Computed values

Compound	Space group	System	lab value	Method	Remark	Result
strontium manganese ruthenium germanide SrMnRuGe2	I-4m2	-	-	r2SCAN	-	ρλ product along the least favorable axis 30.0 ×10⁻¹⁶ Ω m²; degree of spin polarization of the current 5 %
alpha-germanium telluride	-	Ge interstitial, Δμ at the growth limit of lowest defect ΔHf	-	r²SCAN+rVV10 with HSE06 band edges	-	formation energy E_f of the defect with charge +4 for a Fermi level at the top of the valence band 2.44 eV; formation energy E_f of the defect with charge +3 for a Fermi level at the top of the valence band 2.41 eV; formation energy E_f of the defect with charge +2 for a Fermi level at the top of the valence band 1.87 eV; formation energy E_f of the defect with charge +1 for a Fermi level at the top of the valence band 2.15 eV; formation energy E_f of the defect with charge 0 for a Fermi level at the top of the valence band 2.17 eV; formation energy E_f of the defect with charge -1 for a Fermi level at the top of the valence band 2.64 eV
YPtAs	P63/mmc	-	-	r²SCAN + spin-orbit coupling	The undoped crystal's own electrons and holes change the coefficient by 10 μV/K or more up to 10²¹ per cm³ at 300 K, up to 10²¹ at 600 K and up to 10²¹ at 900 K, and the second set's often at heavier doping and lower temperature too. Those values, of which some even have their sign reversed, hang on the overlap, and on giving electrons and holes the same relaxation time. r2SCAN can close a real gap	Seebeck coefficient at zero doping and T = 600 K -13 μV K⁻¹; Seebeck coefficient at zero doping and T = 900 K -15 μV K⁻¹
tungsten zirconium carbide WZrC2	P-6	in the WTiC2 lattice	-	HSE06	-	calculated energy gap 0.00 eV
sodium lutetium ruthenium hydride NaLuRuH6	F-43m	[110], [001] shear strain component = +2.25%	-	HISS+SOC	-	calculated direct band gap 4.735 eV
Rb2K2ZrPo4	P2_1/c	-	-	r2SCAN	-	crystallographic density Dx 4.58 g/cc; energy relative to competing phases 2 meV per atom; E_coh 3.00 eV per atom
uranium borocarbide	Cmcm	-	-	r2SCAN	-	crystallographic density Dx 11.88 g/cc; energy relative to competing phases -42 meV per atom; E_coh 6.95 eV per atom; density of states at the Fermi level 0.73 per eV per atom
zinc beryllium selenide ZnBe3Se4	P-43m	vacant Se site, Δμ at the growth limit of lowest defect ΔHf	-	r²SCAN with HSE06 band edges	further charges may be stable	midgap formation energy 2.55 eV
SrCa5O6	C2/m	-	-	r²SCAN+rVV10	-	bulk modulus K 115 GPa
MgCuAuIn	F-43m	-	-	r2SCAN	-	intraband plasma frequency 8.05 eV; square root of the mean-square Fermi velocity 13.5 ×10⁵ m/s; interconnect figure of merit ρλ 10.6 ×10⁻¹⁶ Ω m²
cadmium zirconium nitride CdZrN2	P3m1	-	-	HSE06	-	maximum directional lattice thermal conductivity κ_lat at T = 300 K (BTE with HSE06 force constants) 8.79 W m⁻¹ K⁻¹
silicon carbide	R-3	-	SiC (4H, P63mc): band gap = 3.2 eV (indirect)	HSE06	-	calculated energy gap 3.94 eV
cesium uranium titanium telluride CsUTiTe5	Pmma	-	-	r²SCAN+rVV10	-	net magnetic moment μ 0.00 μ_B/atom
alpha-quartz silica	P3_221	substitutional Cd on the Si site	-	r²SCAN with HSE06 band edges	further charges may be stable	(−/2−) charge transition level above the VBM 4.31 eV; (−/2−) charge transition level below the CBM 3.47 eV
rubidium potassium silver bromide RbK2AgBr5	Cmc2_1	-	-	r²SCAN+rVV10	-	electron occupation of the 4p subshell per bromine atom 5.6; normalized first moment of the occupied Br 4p projected density of states about the VBM -1.63 eV
cesium rubidium silver fluoride Cs4Rb3AgF8	C2/m	-	-	r2SCAN	-	nearest-neighbour bond length d(Ag–F) 2.54 Å; nearest-neighbour bond length d(Rb–F) 2.78 Å; nearest-neighbour bond length d(Cs–F) 2.87 Å
Co2RuGa	Fm-3m	-	-	r2SCAN	-	bulk modulus K 209 GPa
niobium beryllium silicide Nb2Be3Si	Fmmm	-	-	LAK	-	average volume per atom 12.4 Å³/atom
barium palladium oxide Ba2PdO3	Immm	-	-	r2SCAN	-	B/G ratio 2.05; compressional wave velocity 4.85 km s⁻¹; transverse speed of sound 2.63 km s⁻¹; average acoustic velocity 2.94 km s⁻¹; θD 337 K; κ_min 0.83 W m⁻¹ K⁻¹
AlB2-type scandium diboride	-	(0001) plane strained biaxially by -0.8%	unstrained ScB2 (P6/mmm): volume = 10.08 Å³/atom (diffraction)	LDA	-	average volume per atom 9.5 Å³/atom
Ta5Al2Sn intermetallic	Fmmm	-	-	r2SCAN	-	L* (CIELAB colour) 77; CIE 1976 a* coordinate 1; CIELAB b* (+ yellow, − blue) 1; CIELAB chroma C* 2
cesium calcium manganese chloride CsCaMnCl5	C2/c	-	-	r²SCAN+U+rVV10	-	enthalpy of formation -2.19 eV per atom
cubic zirconium(IV) nitride	-	-	volume = 10.94 Å³/atom (diffraction)	PBE+D3	-	average volume per atom 10.8 Å³/atom
sodium barium oxide Na2Ba3O4	P-3m1	-	-	HSE06	-	calculated energy gap 4.14 eV
In5Bi3 intermetallic	I4/mcm	-	-	r²SCAN+rVV10	-	nearest-neighbour bond length d(In–Bi) 3.18 Å
ordered Zr0.5Hf0.5O2	I4_1/a	-	-	HLE17	doubtful: a label or description may not fit the structure that was computed	strong-absorption onset (α = 10 μm⁻¹) 4.860 eV; reflectance (589 nm) 14.81 %; refractive index at a wavelength of 589 nm 2.251; extinction coefficient at 589 nm 0.000; refractive index at a wavelength of 193 nm 2.839; extinction coefficient at 193 nm 1.090
hafnium zirconium nitride Hf6Zr2N	Fm-3m	-	-	r2SCAN	-	DOS at the Fermi level 0.95 per eV per atom
CaPd4Bi12 intermetallic	Im-3	-	-	r²SCAN+rVV10	-	nearest-neighbour bond length d(Pd–Bi) 2.77 Å; nearest-neighbour bond length d(Ca–Bi) 3.68 Å
dysprosium cadmium germanide Dy2CdGe2	P4/mbm	electrons as charge carriers	-	HSE06	-	thermopower at 300 K for a doping level of 1e+18 cm⁻³ 0 μV K⁻¹; thermopower at 300 K for a doping level of 1e+19 cm⁻³ 0 μV K⁻¹; thermopower at 300 K for a doping level of 1e+20 cm⁻³ 0 μV K⁻¹; thermopower at 300 K for a doping level of 1e+21 cm⁻³ 1 μV K⁻¹
Ni2MnGeO6	R3	T = 300 K	-	r²SCAN+U	-	cubic force at classical thermal amplitudes (% of harmonic) 14; percentage contribution of four-phonon processes to the scattering of heat-carrying phonons 2; percent of lattice heat conduction due to interband phonon tunneling 2
yttrium cobalt germanide Y2CoGe	Amm2	-	-	r2SCAN	-	mean Bader effective charge QB of Y 1.55 e; mean Bader effective charge QB of Co -1.33 e; mean Bader effective charge QB of Ge -1.76 e
PbCo2(HPO4)(PO4)(OH)·H2O	P2_1/m	-	-	r²SCAN+U	-	effective density of states at the valence band edge at 300 K 9.5e+20 cm⁻³; separation of the two highest valence bands in the VBM spin channel 0.06 eV; ΔE to VB top of opposite spin 0.00 eV